Tables give the ionization energy of hydrogen as 13.60 eV.

For helium, the ionization energy is 24.59 eV.

Tables give the ionization energy of lithium as 5.39 eV.

Beryllium has an ionization energy of 9.32 eV.

Boron has an ionization energy of 8.30 eV.

The ionization energy of carbon is 11.26 eV.